Computed values

Task: estimate the r2SCAN meta-GGA result for orthorhombic Mg-Pd-In compound Mg6Pd2In (Immm).
Answer: plasma frequency 4.51 eV, rms Fermi velocity 6.75 ×10⁵ m/s, resistivity times mean free path 17.8 ×10⁻¹⁶ Ω m², lowest plasma frequency 4.15 eV, highest plasma frequency 4.83 eV and resistivity times mean free path along best axis 15.4 ×10⁻¹⁶ Ω m²

Q: What does r2SCAN meta-GGA give for orthorhombic Y-Zn-Al compound Y2Zn4Al3 (Cmce)?
A: The plasma frequency is 3.69 eV, the rms Fermi velocity is 4.56 ×10⁵ m/s, the resistivity times mean free path is 17.9 ×10⁻¹⁶ Ω m², the lowest plasma frequency is 2.75 eV, the highest plasma frequency is 4.52 eV and the resistivity times mean free path along best axis is 12.5 ×10⁻¹⁶ Ω m².

Q: What does r2SCAN meta-GGA give for trigonal barium strontium platinum oxide Ba3SrPt2O9 (P-3m1)?
A: The plasma frequency is 1.28 eV, the rms Fermi velocity is 1.31 ×10⁵ m/s, the resistivity times mean free path is 41.8 ×10⁻¹⁶ Ω m², the lowest plasma frequency is 1.27 eV, the highest plasma frequency is 1.31 eV and the resistivity times mean free path along best axis is 37.5 ×10⁻¹⁶ Ω m².

Task: estimate the r2SCAN meta-GGA result for tetragonal Sc-Mg-Zn compound ScMg2Zn3 (P4/mmm).
Answer: plasma frequency 5.46 eV, rms Fermi velocity 6.94 ×10⁵ m/s, resistivity times mean free path 12.7 ×10⁻¹⁶ Ω m², lowest plasma frequency 5.00 eV, highest plasma frequency 5.68 eV and resistivity times mean free path along best axis 12.4 ×10⁻¹⁶ Ω m²

Q: What does r2SCAN meta-GGA give for tetragonal Y-Pd-Zn compound Y2PdZn7 (P-4m2)?
A: The plasma frequency is 5.53 eV, the rms Fermi velocity is 6.49 ×10⁵ m/s, the resistivity times mean free path is 10.8 ×10⁻¹⁶ Ω m², the lowest plasma frequency is 4.58 eV, the highest plasma frequency is 5.94 eV and the resistivity times mean free path along best axis is 9.20 ×10⁻¹⁶ Ω m².

Task: estimate the r2SCAN+rVV10 result for rhombohedral Ba-Pt-Cu compound Ba8Pt3Cu (R-3m).
Answer: plasma frequency 2.47 eV, rms Fermi velocity 4.10 ×10⁵ m/s, resistivity times mean free path 34.7 ×10⁻¹⁶ Ω m², lowest plasma frequency 2.30 eV, highest plasma frequency 2.78 eV and resistivity times mean free path along best axis 27.4 ×10⁻¹⁶ Ω m²

Task: estimate the r2SCAN meta-GGA result for Mg7In12Sn (R-3).
Answer: plasma frequency 5.51 eV, rms Fermi velocity 8.25 ×10⁵ m/s, resistivity times mean free path 14.2 ×10⁻¹⁶ Ω m², lowest plasma frequency 5.02 eV, highest plasma frequency 5.73 eV and resistivity times mean free path along best axis 13.4 ×10⁻¹⁶ Ω m²

Task: estimate the r2SCAN meta-GGA result for tetragonal Hf-Pd-Zn compound HfPd5Zn4 (P4/mmm).
Answer: plasma frequency 5.50 eV, rms Fermi velocity 6.54 ×10⁵ m/s, resistivity times mean free path 11.6 ×10⁻¹⁶ Ω m², lowest plasma frequency 4.81 eV, highest plasma frequency 5.81 eV and resistivity times mean free path along best axis 9.74 ×10⁻¹⁶ Ω m²

Task: estimate the r2SCAN meta-GGA result for orthorhombic Sc-Mn-Ga compound Sc3MnGa5 (Amm2).
Answer: plasma frequency 1.66 eV, rms Fermi velocity 1.78 ×10⁵ m/s, resistivity times mean free path 35.7 ×10⁻¹⁶ Ω m², lowest plasma frequency 1.43 eV, highest plasma frequency 1.84 eV and resistivity times mean free path along best axis 31.0 ×10⁻¹⁶ Ω m²

Task: estimate the r2SCAN meta-GGA result for cubic Y-Cu-In compound Y2CuIn (Fm-3m).
Answer: plasma frequency 2.94 eV, rms Fermi velocity 3.54 ×10⁵ m/s and resistivity times mean free path 21.1 ×10⁻¹⁶ Ω m²

Q: What does r2SCAN meta-GGA give for triclinic Pd-Cu compound Pd2Cu13 (P-1)?
A: The plasma frequency is 7.05 eV, the rms Fermi velocity is 8.55 ×10⁵ m/s, the resistivity times mean free path is 8.76 ×10⁻¹⁶ Ω m², the lowest plasma frequency is 6.89 eV, the highest plasma frequency is 7.26 eV and the resistivity times mean free path along best axis is 8.44 ×10⁻¹⁶ Ω m².

Task: estimate the r2SCAN+rVV10 result for Sc3I7Cl (Cm).
Answer: plasma frequency 1.19 eV, rms Fermi velocity 2.26 ×10⁵ m/s, resistivity times mean free path 81.0 ×10⁻¹⁶ Ω m², lowest plasma frequency 0.10 eV, highest plasma frequency 1.48 eV and resistivity times mean free path along best axis 53.5 ×10⁻¹⁶ Ω m²

Task: estimate the r2SCAN meta-GGA result for monoclinic La-Rh-Zn compound LaRhZn11 (C2/m).
Answer: plasma frequency 4.18 eV, rms Fermi velocity 5.83 ×10⁵ m/s, resistivity times mean free path 17.7 ×10⁻¹⁶ Ω m², lowest plasma frequency 3.54 eV, highest plasma frequency 4.63 eV and resistivity times mean free path along best axis 15.5 ×10⁻¹⁶ Ω m²

Q: What does r2SCAN meta-GGA give for monoclinic palladium platinum boride Pd3PtB2 (Pm)?
A: The plasma frequency is 5.62 eV, the rms Fermi velocity is 7.64 ×10⁵ m/s, the resistivity times mean free path is 12.6 ×10⁻¹⁶ Ω m², the lowest plasma frequency is 4.14 eV, the highest plasma frequency is 6.67 eV and the resistivity times mean free path along best axis is 8.30 ×10⁻¹⁶ Ω m².

Task: estimate the r2SCAN+rVV10 result for cubic lanthanum magnesium telluride La6MgTe8 (Fm-3m).
Answer: plasma frequency 3.43 eV, rms Fermi velocity 6.62 ×10⁵ m/s and resistivity times mean free path 28.2 ×10⁻¹⁶ Ω m²

Task: estimate the r2SCAN meta-GGA result for tetragonal La-Rh-Ag compound La5Rh2Ag (I4/mcm).
Answer: plasma frequency 2.39 eV, rms Fermi velocity 2.49 ×10⁵ m/s, resistivity times mean free path 23.8 ×10⁻¹⁶ Ω m², lowest plasma frequency 2.27 eV, highest plasma frequency 2.45 eV and resistivity times mean free path along best axis 22.8 ×10⁻¹⁶ Ω m²

Task: estimate the r2SCAN meta-GGA result for Fe5CoRh2 (I4/mmm).
Answer: plasma frequency 4.43 eV, rms Fermi velocity 6.76 ×10⁵ m/s, resistivity times mean free path 19.7 ×10⁻¹⁶ Ω m², lowest plasma frequency 4.37 eV, highest plasma frequency 4.55 eV and resistivity times mean free path along best axis 18.3 ×10⁻¹⁶ Ω m²

Q: What does r2SCAN meta-GGA give for orthorhombic Sr-Ca-Al compound SrCaAl (Pnma)?
A: The plasma frequency is 1.76 eV, the rms Fermi velocity is 2.42 ×10⁵ m/s, the resistivity times mean free path is 42.2 ×10⁻¹⁶ Ω m², the lowest plasma frequency is 0.80 eV, the highest plasma frequency is 2.58 eV and the resistivity times mean free path along best axis is 19.9 ×10⁻¹⁶ Ω m².

Task: estimate the r2SCAN meta-GGA result for Ag6AuSn (P-6m2).
Answer: plasma frequency 5.75 eV, rms Fermi velocity 9.65 ×10⁵ m/s, resistivity times mean free path 14.9 ×10⁻¹⁶ Ω m², lowest plasma frequency 5.27 eV, highest plasma frequency 6.61 eV and resistivity times mean free path along best axis 11.6 ×10⁻¹⁶ Ω m²

Q: What does r2SCAN meta-GGA give for tetragonal Mg-Ni-Pt compound MgNiPt2 (I4/mmm)?
A: The plasma frequency is 5.68 eV, the rms Fermi velocity is 5.37 ×10⁵ m/s, the resistivity times mean free path is 10.6 ×10⁻¹⁶ Ω m², the lowest plasma frequency is 5.37 eV, the highest plasma frequency is 5.83 eV and the resistivity times mean free path along best axis is 9.70 ×10⁻¹⁶ Ω m².

Q: What does r2SCAN meta-GGA give for YPdSb2 (P4/nmm)?
A: The plasma frequency is 4.51 eV, the rms Fermi velocity is 5.85 ×10⁵ m/s, the resistivity times mean free path is 15.4 ×10⁻¹⁶ Ω m², the lowest plasma frequency is 2.89 eV, the highest plasma frequency is 5.13 eV and the resistivity times mean free path along best axis is 12.1 ×10⁻¹⁶ Ω m².

Task: estimate the r2SCAN meta-GGA result for PuHSe (P-6m2).
Answer: plasma frequency 0.59 eV, rms Fermi velocity 1.51 ×10⁵ m/s, resistivity times mean free path 286 ×10⁻¹⁶ Ω m², lowest plasma frequency 0.37 eV, highest plasma frequency 0.88 eV and resistivity times mean free path along best axis 152 ×10⁻¹⁶ Ω m²

Task: estimate the r2SCAN meta-GGA result for monoclinic Sc3AsOS (P21/m).
Answer: plasma frequency 2.53 eV, rms Fermi velocity 3.23 ×10⁵ m/s, resistivity times mean free path 28.0 ×10⁻¹⁶ Ω m², lowest plasma frequency 1.17 eV, highest plasma frequency 3.07 eV and resistivity times mean free path along best axis 19.2 ×10⁻¹⁶ Ω m²

Q: What does r2SCAN meta-GGA give for monoclinic Pd-Ag-Au compound PdAg2Au6 (C2/m)?
A: The plasma frequency is 6.78 eV, the rms Fermi velocity is 10.6 ×10⁵ m/s, the resistivity times mean free path is 11.9 ×10⁻¹⁶ Ω m², the lowest plasma frequency is 6.26 eV, the highest plasma frequency is 7.40 eV and the resistivity times mean free path along best axis is 10.3 ×10⁻¹⁶ Ω m².

Task: estimate the r2SCAN meta-GGA result for Au5In3 (Cmcm).
Answer: plasma frequency 5.33 eV, rms Fermi velocity 8.64 ×10⁵ m/s, resistivity times mean free path 16.2 ×10⁻¹⁶ Ω m², lowest plasma frequency 5.20 eV, highest plasma frequency 5.54 eV and resistivity times mean free path along best axis 15.8 ×10⁻¹⁶ Ω m²

Q: What does r2SCAN meta-GGA give for NdRh4B4 (P42/nmc)?
A: The plasma frequency is 3.62 eV, the rms Fermi velocity is 3.44 ×10⁵ m/s, the resistivity times mean free path is 14.3 ×10⁻¹⁶ Ω m², the lowest plasma frequency is 2.69 eV, the highest plasma frequency is 4.01 eV and the resistivity times mean free path along best axis is 12.1 ×10⁻¹⁶ Ω m².

Task: estimate the r2SCAN meta-GGA result for BaMg2Ag2Sn2 (R-3m).
Answer: plasma frequency 3.54 eV, rms Fermi velocity 6.62 ×10⁵ m/s, resistivity times mean free path 27.5 ×10⁻¹⁶ Ω m², lowest plasma frequency 2.71 eV, highest plasma frequency 3.88 eV and resistivity times mean free path along best axis 23.3 ×10⁻¹⁶ Ω m²

Task: estimate the r2SCAN meta-GGA result for Ca8CdTl2 (C2/m).
Answer: plasma frequency 1.75 eV, rms Fermi velocity 3.59 ×10⁵ m/s, resistivity times mean free path 60.5 ×10⁻¹⁶ Ω m², lowest plasma frequency 1.20 eV, highest plasma frequency 2.10 eV and resistivity times mean free path along best axis 42.4 ×10⁻¹⁶ Ω m²

Task: estimate the r2SCAN meta-GGA result for tetragonal Zr-Co-Zn compound ZrCo4Zn8 (I4/mmm).
Answer: plasma frequency 3.50 eV, rms Fermi velocity 3.57 ×10⁵ m/s, resistivity times mean free path 16.2 ×10⁻¹⁶ Ω m², lowest plasma frequency 2.82 eV, highest plasma frequency 3.79 eV and resistivity times mean free path along best axis 13.6 ×10⁻¹⁶ Ω m²

Q: What does r2SCAN meta-GGA give for tetragonal Pu-Pt-In compound PuPt2In7 (I4/mmm)?
A: The plasma frequency is 3.23 eV, the rms Fermi velocity is 3.60 ×10⁵ m/s, the resistivity times mean free path is 19.7 ×10⁻¹⁶ Ω m², the lowest plasma frequency is 2.43 eV, the highest plasma frequency is 3.56 eV and the resistivity times mean free path along best axis is 17.0 ×10⁻¹⁶ Ω m².

Q: What does r2SCAN meta-GGA give for tetragonal La2Au4Ge3Bi (P-4m2)?
A: The plasma frequency is 3.37 eV, the rms Fermi velocity is 5.25 ×10⁵ m/s, the resistivity times mean free path is 24.9 ×10⁻¹⁶ Ω m², the lowest plasma frequency is 2.45 eV, the highest plasma frequency is 3.75 eV and the resistivity times mean free path along best axis is 20.5 ×10⁻¹⁶ Ω m².

Task: estimate the r2SCAN+U result for PdCrO2 (R-3m).
Answer: plasma frequency 3.55 eV, rms Fermi velocity 6.69 ×10⁵ m/s, resistivity times mean free path 26.5 ×10⁻¹⁶ Ω m², lowest plasma frequency 0.60 eV, highest plasma frequency 4.33 eV and resistivity times mean free path along best axis 17.9 ×10⁻¹⁶ Ω m²
In the lab, PdCrO2 (R-3m) shows a plasma energy of 4.34 eV (single crystal, in the basal plane, 295 K, spectroscopic ellipsometry).